Calculations on La2AlO4 (space group I4/mmm, #139) with r2SCAN yield a bulk modulus of 176 GPa. Calculations on ordered ZnTe0.5S0.5 (space group I-42d, #122) with r2SCAN+rVV10 yield a bulk modulus of 65 GPa. Calculations on La8Zn7C8As (space group Cm) with r2SCAN yield a bulk modulus of 69 GPa. Calculations on Y3Ga5HfO14 (space group P321, #150) with r2SCAN yield a bulk modulus of 146 GPa. Calculations on YRu2Ga2C (space group P4/mmm, #123) with PET-OMat-S (machine-learned potential) yield a bulk modulus of 156 GPa. Calculations on BaCu2Si2 (space group Cmcm, #63) with r2SCAN yield a bulk modulus of 59 GPa. Calculations on BaRh2Ge4S6 (space group Pbca, #61) with r2SCAN yield a bulk modulus of 80 GPa. In the lab, FeSi (P213) shows a bulk modulus of 172 GPa (B20, powder, X-ray diffraction in multianvil apparatus). Calculations on B20 iron monosilicide with r2SCAN yield a bulk modulus of 197 GPa.